{"compound": "FeAl₂S₄ (iron thioaluminate)", "space_group": "I4̄2m, no. 121", "method": "r²SCAN", "magnetic moment [μB/atom]": 0.0}
{"compound": "Sr2Ca2Sb2S", "space_group": "I4/mmm", "method": "GLLB-SC", "electron effective mass [m_e]": 0.32}
{"compound": "SrAl4O7", "space_group": "C2/c", "system": "Hf substituting for Al (site 2 of 2), 1 in 8", "method": "LDA", "remark": "doubtful: it includes the strain energy of another functional's geometry", "substitution energy [eV]": 1.8}
{"compound": "α-Na₂MgPb", "system": "negative charge carriers (e⁻)", "method": "HSE06 + SOC", "Seebeck coefficient at 600 K (doping 1e+18 per cm³) [μV/K]": -6, "Seebeck coefficient at 600 K (doping 1e+20 per cm³) [μV/K]": -40, "Seebeck coefficient at 600 K (doping 1e+21 per cm³) [μV/K]": -65}
{"compound": "film of BaF₂ (111) on CaI₂ (0001)", "method": "r2SCAN+rVV10 with HSE06 band edges", "valence offset (film less substrate) [eV]": -2.01, "conduction offset (film less substrate) [eV]": 2.55}
{"compound": "SnSbTeSe₂", "space_group": "P2₁/m, no. 11", "method": "r2SCAN+rVV10", "interband ε2 (0.5 eV)": 20, "interband ε2 (0.75 eV)": 11, "interband ε2 (1 eV)": 9.7, "interband ε2 (1.25 eV)": 7.3, "interband ε2 (1.5 eV)": 5.0, "interband ε2 (2 eV)": 13}
{"compound": "RhTeCl", "space_group": "C2/m, no. 12", "system": "applied [001]–[010] shear of +3.6%", "method": "rev-vdW-DF2", "computed smallest direct gap [eV]": 0.685, "observed": "unstrained RhTeCl (C2/m): band gap 0.7 eV (295 K, transmission EELS excitation onset)"}
{"compound": "AgAlS2", "space_group": "R3m", "method": "r²SCAN", "remark": "has imaginary modes", "electronic permittivity": 6.70, "refractive index": 2.59, "birefringence": 0.235, "reflectance below the gap": 0.196, "electronic polarisability [Å³ per formula unit]": 11.5, "highest polar longitudinal frequency [cm-1]": 484, "observed": "AgAlS2 (chalcopyrite, I-42d): refractive index 2.3"}